Simulation summary

## nitronium nitrate (N2O5) [P63/mmc]
r2SCAN+rVV10 results
first-order pressure coefficient of the electronic gap: 97.8 meV/GPa
theoretical band gap volume deformation potential: -2.49 eV
theoretical dE_g^dir/d ln V: -2.76 eV
incompressibility K: 25.4 GPa

## Sr2Mn2O5 [Pbam]
r2SCAN+U results
first-order pressure coefficient of the electronic gap: 9.5 meV/GPa
theoretical band gap volume deformation potential: -1.13 eV
theoretical dE_g^dir/d ln V: -1.06 eV
relative change in magnetic moment per unit volumetric strain, (dM/M)/(dV/V): 0.21
incompressibility K: 119 GPa

## O6 Sb1 Sn1 V1 [P-31c, No. 163]
r2SCAN+U results
first-order pressure coefficient of the electronic gap: 32.1 meV/GPa
theoretical band gap volume deformation potential: -6.53 eV
theoretical dE_g^dir/d ln V: -6.54 eV
relative change in magnetic moment per unit volumetric strain, (dM/M)/(dV/V): 0.09
incompressibility K: 203 GPa

## Ce2O3 [P-3m1]
r2SCAN+U results
first-order pressure coefficient of the electronic gap: -27.2 meV/GPa
theoretical band gap volume deformation potential: 3.29 eV
theoretical dE_g^dir/d ln V: 3.29 eV
relative change in magnetic moment per unit volumetric strain, (dM/M)/(dV/V): 0.13
incompressibility K: 121 GPa
measured: bulk modulus = 111 GPa (powder, high-pressure X-ray diffraction)

## Cr1 F6 Ge1 Mn1 [Cc, No. 9]
r2SCAN+U results
first-order pressure coefficient of the electronic gap: -115 meV/GPa
theoretical band gap volume deformation potential: 1.61 eV
theoretical dE_g^dir/d ln V: 1.60 eV
relative change in magnetic moment per unit volumetric strain, (dM/M)/(dV/V): 0.02
incompressibility K: 14.1 GPa

## C18H18Cu3N18Na2O6 [P-1, No. 2]
r2SCAN+rVV10 results
first-order pressure coefficient of the electronic gap: -19.6 meV/GPa
theoretical band gap volume deformation potential: 0.26 eV
theoretical dE_g^dir/d ln V: 0.51 eV
relative change in magnetic moment per unit volumetric strain, (dM/M)/(dV/V): 0.03
incompressibility K: 13.3 GPa

## FeAsP [P21/c]
r2SCAN results
first-order pressure coefficient of the electronic gap: 2.8 meV/GPa
theoretical band gap volume deformation potential: -0.47 eV
theoretical dE_g^dir/d ln V: -1.43 eV
incompressibility K: 165 GPa

## Ba5 O11 Ta2 [C2/c, No. 15]
r2SCAN results
first-order pressure coefficient of the electronic gap: 2.5 meV/GPa
theoretical band gap volume deformation potential: -0.20 eV
theoretical dE_g^dir/d ln V: -0.31 eV
incompressibility K: 80.9 GPa

## Ag1 Ba1 S3 Y1 [Cmcm, No. 63]
r2SCAN results
first-order pressure coefficient of the electronic gap: -23.6 meV/GPa
theoretical band gap volume deformation potential: 1.29 eV
theoretical dE_g^dir/d ln V: 0.31 eV
incompressibility K: 54.4 GPa

## Cs2 O13 V5 [I4mm, No. 107]
r2SCAN+U results
first-order pressure coefficient of the electronic gap: -33.7 meV/GPa
theoretical band gap volume deformation potential: 0.54 eV
theoretical dE_g^dir/d ln V: 0.46 eV
relative change in magnetic moment per unit volumetric strain, (dM/M)/(dV/V): 0.09
incompressibility K: 16.0 GPa

## F6 Si1 Sn1 [C2/c, No. 15]
r2SCAN results
first-order pressure coefficient of the electronic gap: -30.6 meV/GPa
theoretical band gap volume deformation potential: 0.83 eV
theoretical dE_g^dir/d ln V: 0.83 eV
incompressibility K: 27.0 GPa

## K2PtCl6-type Rb2TeCl6
r2SCAN+rVV10 results
first-order pressure coefficient of the electronic gap: -111 meV/GPa
theoretical band gap volume deformation potential: 2.00 eV
theoretical dE_g^dir/d ln V: 1.13 eV
incompressibility K: 17.9 GPa

## C4H5IN4O2 [P-1, No. 2]
r2SCAN+rVV10 results
first-order pressure coefficient of the electronic gap: -168 meV/GPa
theoretical band gap volume deformation potential: 2.14 eV
theoretical dE_g^dir/d ln V: 1.85 eV
incompressibility K: 12.8 GPa

## Al1 Cu1 Ge1 Te4 [I-4, No. 82]
r2SCAN+rVV10 results
first-order pressure coefficient of the electronic gap: -65.5 meV/GPa
theoretical band gap volume deformation potential: 2.58 eV
theoretical dE_g^dir/d ln V: -1.13 eV
incompressibility K: 39.4 GPa

## CoMnO4 [C2/m]
r2SCAN+U+rVV10 results
first-order pressure coefficient of the electronic gap: -43.1 meV/GPa
theoretical band gap volume deformation potential: 1.84 eV
theoretical dE_g^dir/d ln V: 1.76 eV
relative change in magnetic moment per unit volumetric strain, (dM/M)/(dV/V): 0.18
incompressibility K: 42.6 GPa

## Cl3 O1 W1 [P42/mnm, No. 136]
r2SCAN+U+rVV10 results
first-order pressure coefficient of the electronic gap: -58.0 meV/GPa
theoretical band gap volume deformation potential: 0.93 eV
theoretical dE_g^dir/d ln V: 0.75 eV
relative change in magnetic moment per unit volumetric strain, (dM/M)/(dV/V): 0.08
incompressibility K: 16.0 GPa

## La1 O6 Sr2 W1 [C2/m, No. 12]
r2SCAN+U results
first-order pressure coefficient of the electronic gap: -10.1 meV/GPa
theoretical band gap volume deformation potential: 1.32 eV
theoretical dE_g^dir/d ln V: 1.11 eV
relative change in magnetic moment per unit volumetric strain, (dM/M)/(dV/V): 0.25
incompressibility K: 130 GPa

## Pb3 S4 Sb2 Te2 [R-3m, No. 166]
r2SCAN+rVV10 results
first-order pressure coefficient of the electronic gap: -88.6 meV/GPa
theoretical band gap volume deformation potential: 3.48 eV
theoretical dE_g^dir/d ln V: 3.48 eV
incompressibility K: 39.2 GPa

## Bi1 Ni1 O6 Sc2 [R3, No. 146]
r2SCAN+U results
first-order pressure coefficient of the electronic gap: -1.1 meV/GPa
theoretical band gap volume deformation potential: 0.17 eV
theoretical dE_g^dir/d ln V: 0.10 eV
relative change in magnetic moment per unit volumetric strain, (dM/M)/(dV/V): 0.24
incompressibility K: 158 GPa

## Ge2 O7 Tl6 [P-3, No. 147]
r2SCAN results
first-order pressure coefficient of the electronic gap: -256 meV/GPa
theoretical band gap volume deformation potential: 4.39 eV
theoretical dE_g^dir/d ln V: 5.21 eV
incompressibility K: 17.2 GPa

## Ca1 F6 La1 Na1 [P3, No. 143]
r2SCAN results
first-order pressure coefficient of the electronic gap: 36.5 meV/GPa
theoretical band gap volume deformation potential: -2.86 eV
theoretical dE_g^dir/d ln V: -2.63 eV
incompressibility K: 78.5 GPa